- ZnBe2Te3 (zinc beryllium telluride) in Cc: HSE06 hybrid DFT calculated band gap 2.75 eV
- Ti4OS8Cl6 in C2/c: HSE06 hybrid DFT calculated band gap 2.68 eV
- Li8PbO6 (lithium lead oxide) in R-3: HSE06 hybrid DFT calculated band gap 4.09 eV
- TlGaSSe in R3m: HSE06+D3(BJ) calculated band gap 0.77 eV
- Tl3AsSe3 in R3m, on the r2SCAN+rVV10 structure: CAM-B3LYP calculated band gap 3.43 eV; vs lab value: band gap 1.3 eV
- Rb4La3SbS8 in R-3m: r2SCAN+rVV10 calculated band gap 2.41 eV
- Ta2Ir5RuGe4 (tantalum iridium ruthenium germanide) in I4/mmm, using the Ta2Ir5RuSi4 cell parameters: HISS calculated band gap 0.00 eV
- intermetallic TiAu2Cd in Fm-3m: HSE06 hybrid DFT calculated band gap 0.00 eV
- Rb2CeAcS4 (rubidium cerium actinium sulfide) in P2/m: HSE06 hybrid DFT calculated band gap 3.19 eV
- KTlBiF6 (potassium thallium bismuth fluoride) in Pmmm: r2SCAN meta-GGA calculated band gap 2.00 eV
- CsKAgP (cesium potassium silver phosphide) in P21/m: HSE06 hybrid DFT calculated band gap 1.70 eV
- YTi0.125V0.875O3 in Pnma, random-alloy phase: HSE06 hybrid DFT calculated band gap 1.07 eV
- intermetallic Sc4RuPd3 in P4/mmm, (110) surface plane, t_film = 11.3 Å: HSE06 hybrid DFT calculated band gap 0.00 eV
- CdZn4Se5 in R3m, on the lattice of CdZn4S5: TPSSh calculated band gap 2.15 eV; vs lab value: Cd0.2Zn0.8Se (alloy, zincblende, F-43m): band gap 2.37 eV (film, 300 K, spectroscopic ellipsometry)
- intermetallic MnNi2Zn in Fm-3m, (110) surface plane, t_film = 4.0 Å: PBEsol+SOC calculated band gap 0.00 eV
- CsRbCuP (cesium rubidium copper phosphide) in P21/m: r2SCAN+rVV10 calculated band gap 0.94 eV